Q: What does r²SCAN give for CdP2 [Pna21, orthorhombic]?
A: The largest Pockels coefficient is 1.80 pm/V, the largest n3r is 48.4 pm/V and the largest n3r over the permittivity along the field is 4.46 pm/V.

Q: What does r²SCAN give for WCrSi4 [P6422, hexagonal]?
A: The shear modulus is 165 GPa and the Young's modulus is 397 GPa.

Q: What does r²SCAN give for a Cu dopant on an Ir site (next to 11 Ir and 1 W) in WIr8 [I4/mmm, tetragonal] (site fraction 1/24)?
A: The lattice constant a is 8.177 Å, the lattice constant c is 3.848 Å, the mean distance from the doped site to its 12 nearest neighbours is 2.746 Å and the change in volume per atom is -0.378 %.

Task: estimate the HSE result for CdIn2O4 [P-42m].
Answer: elastic constant C33 91.50 GPa, elastic constant C44 33.97 GPa and Poisson's ratio (Hill average) 0.361

Q: What does r²SCAN give for Zr2BN [Cmcm, orthorhombic] (remark: metallic, and in good metals electrons carry most of the heat)?
A: The bulk over shear modulus is 1.62, the longitudinal sound speed is 7.58 km/s, the transverse sound speed is 4.41 km/s, the mean sound speed is 4.90 km/s, the Debye temperature is 622 K and the minimum lattice thermal conductivity is 1.7 W/(m K).

Q: What does MACE-MPA-0 (machine-learned potential) give for AgCuZnGeTe4 [I-4] (+1.5% biaxial strain in the (001) plane) (remark: without LO-TO splitting)?
A: The highest zone-center phonon frequency is 188 cm⁻¹.

Task: estimate the r²SCAN+rVV10 result for the (101) surface of LaCuSb2 [P4/nmm, tetragonal].
Answer: surface energy 0.94 J/m²

Q: What does r²SCAN with HSE06 band edges give for a P dopant on a Si site in 24R-SiC (3a site, fractional coordinates 0, 0, 0.46, growth limit where the defect forms most readily)?
A: The formation energy with Fermi level in mid gap is -0.10 eV.

Task: estimate the r²SCAN result for BaTe3O7 [P21/c, monoclinic].
Answer: gap slope with pressure -27.4 meV/GPa, computed gap slope with log volume 1.00 eV, computed least direct gap slope with log volume 0.86 eV and hydrostatic bulk modulus 36.6 GPa

Task: estimate the HSE06+SOC result for In0.25Al0.625Ga0.125As/InxAl1−xAs (x = 0.75) grown on InP(001).
Answer: electron barrier from the first layer into the second -0.521 eV, hole barrier from the first layer into the second -0.177 eV, computed first layer's gap 1.577 eV and computed second layer's gap 0.878 eV

Task: estimate the HSE result for interstitial Cu in Rb3PdH5 [P4/mbm] (remark: further charges may be stable).
Answer: transition level above valence band (+3/+1) 0.50 eV, transition level below conduction band (+3/+1) 3.30 eV, transition level above valence band (+1/0) 3.00 eV, transition level below conduction band (+1/0) 0.80 eV, transition level above valence band (0/-1) 3.43 eV and transition level below conduction band (0/-1) 0.37 eV

Task: estimate the SOGGA11 result for ScTiAg4Al2 [P4/mmm, tetragonal].
Answer: density of states within about 0.2 eV of the Fermi level 0.367 states/eV per atom

Q: What does r²SCAN+rVV10 and r²SCAN give for Sn3F8 [P21/c]?
A: The strongest Raman line is 568 cm-1, the strongest Raman line percent of area is 56, the strongest Raman line efficiency is 230 ×10⁻⁹ per cm per sr, the total Raman efficiency is 410 ×10⁻⁹ per cm per sr and the mean electronic permittivity is 2.96.

Q: What does PET-OMAD-S (machine-learned potential) give for Ti4ZnInO2 [P-6m2] (+2.4% biaxial strain in the (10-10) plane)?
A: The volume is 13.8 Å³ per atom.

Task: estimate the r²SCAN+rVV10 with HSE06 band edges result for a Re dopant on a W site in 3R-WS2 [R3m, rhombohedral].
Answer: zero phonon line (hole capture at charge 0) 1.09 eV, relaxation energy (hole capture at charge 0) 0.15 eV, mean phonon energy (hole capture at charge 0) 22 meV, lower bound on the Huang Rhys factor (hole capture at charge 0) 6.9, classical barrier to nonradiative capture (hole capture at charge 0) 1.47 eV and emission peak if radiative (hole capture at charge 0) 0.94 eV

Q: What does r²SCAN give for Mg5ZnN4 [Pmmn, orthorhombic] (at T = 300 K)?
A: The lattice thermal conductivity (a) is 7.7 W/(m K), the lattice thermal conductivity (b) is 5.3 W/(m K) and the lattice thermal conductivity (c) is 7.4 W/(m K).

Task: estimate the r²SCAN+rVV10 result for CuAlTe2 [Pm, monoclinic].
Answer: computed least direct gap slope with log volume 1.26 eV and hydrostatic bulk modulus 20.3 GPa

Q: What does r²SCAN give for Mg6CoFe17O31N [P1, triclinic]?
A: The formation energy is -1.85 eV per atom.

Task: estimate the r²SCAN+U result for Mn2Fe3Sb(PO4)6 [R3, rhombohedral].
Answer: field gradient Vzz (Sb) -0.084 ×10²¹ V/m², field gradient's asymmetry (Sb) 0.00, quadrupole coupling size (Sb) 1.10 MHz and highest NQR line (Sb) 0.331 MHz

Task: estimate the HSE result for LiTbO2 [Pnma, orthorhombic] (remark: 4f levels left out).
Answer: computed band gap 6.23 eV

Q: What does r²SCAN+rVV10 give for cubic Laves phase ZrW2(110) grown on orthorhombic MgB7(011)?
A: The shortest distance across is 2.05 Å and the interface dipole is -0.832 eV.

Task: estimate the r²SCAN result for MoCdInF6 [P312].
Answer: lattice constant a 5.850 Å, density 4.442 g/cm³ and mean distance to the nearest neighbour 2.157 Å

Q: What does r²SCAN+rVV10 give for BaAg2GeTeSe3 [P1, triclinic]?
A: The elastic constant (C24) is -5.4 GPa, the elastic constant (C25) is 4.2 GPa, the elastic constant (C26) is -6.7 GPa, the elastic constant (C34) is -4.4 GPa, the elastic constant (C35) is 8.5 GPa and the elastic constant (C36) is -2.1 GPa.

Q: What does r²SCAN give for RuW3Ni2Ag2Al8 [Fmmm, orthorhombic] (keeping the RuW3Ni2Cu2Al8 lattice)?
A: The mean distance to the nearest neighbour is 2.513 Å and the mean distance from the Ag site to its 14 nearest neighbours is 2.806 Å.

Task: estimate the r²SCAN+U result for Gd2Mo2O7 [I41/a, tetragonal].
Answer: mean field temperature 223 K and Curie Weiss temperature 14 K
In experiments on Gd2Mo2O7 (pyrochlore, Fd-3m), the Curie-Weiss temperature is 66.3 K.

Q: What does HSE06+SOC give for hole carriers in BaCdPF [P4/nmm, tetragonal]?
A: The Seebeck coefficient at 600 K (doping 1e+18 per cm³) is 663 μV/K, the Seebeck coefficient at 600 K (doping 1e+19 per cm³) is 465 μV/K, the Seebeck coefficient at 600 K (doping 1e+20 per cm³) is 269 μV/K and the Seebeck coefficient at 600 K (doping 1e+21 per cm³) is 83 μV/K.

Task: estimate the r²SCAN+rVV10 result for GeAsSe [C2/m, monoclinic].
Answer: volume 24.9 Å³ per atom
Experiment gives GeAsSe (Pnna) a volume of 24.94 Å³/atom (diffraction).

Q: What does r²SCAN+U give for Bi2ZnNiO6 [P21/c, monoclinic]?
A: The electrons per atom (filled shells, Ni 3d) is 8.2, the band centre from the Fermi level (filled shells, Ni 3d) is -3.28 eV, the electrons per atom (filled shells, O 2p) is 5.0 and the band centre from the Fermi level (filled shells, O 2p) is -3.37 eV.

Task: estimate the r²SCAN result for ScHf3 [Pmm2].
Answer: field gradient Vzz (Sc) 1.89 ×10²¹ V/m², field gradient's asymmetry (Sc) 0.89, quadrupole coupling size (Sc) 10.1 MHz and highest NQR line (Sc) 1.98 MHz

Task: estimate the r²SCAN result for Zr6GaSn2 [P-62m, hexagonal].
Answer: electrons per atom (filled shells, Sn 5s) 1.3, band centre from the Fermi level (filled shells, Sn 5s) -7.65 eV, electrons per atom (filled shells, Sn 5p) 3.1 and band centre from the Fermi level (filled shells, Sn 5p) -2.39 eV

Q: What does r²SCAN+rVV10 give for Y6IrI10 [P-1, triclinic]?
A: The mean Bader charge (Y) is 1.76 e, the mean Bader charge (Ir) is -3.30 e and the mean Bader charge (I) is -0.73 e.

Task: estimate the r²SCAN with HSE06 band edges result for a Cr dopant on a Zn site in AgZnGaS3 [Cm, monoclinic].
Answer: emission width at 300 K (electron capture at charge +1) 0.30 eV